Simulation summary

MgAlS$_{4}$ (P$\bar{1}$) by r2SCAN → density 2.76 g/cm³, cohesive energy 3.80 eV/atom
cubic ReO$_{3}$, -1.5% uniaxial strain along [110] by PBEsol → volume 13.1 Å³ per atom; vs measured: unstrained ReO3 (Pm-3m): volume 13.02 Å³/atom (diffraction)
HfSi$_{2}$N$_{4}$ (I$\bar{4}$2d) by SevenNet-0 (machine-learned potential) → volume 10.6 Å³ per atom
ThSiO4 (I41/amd) by r2SCAN+U+rVV10 → volume 13.4 Å³ per atom; vs measured: volume 13.43 Å³/atom (diffraction)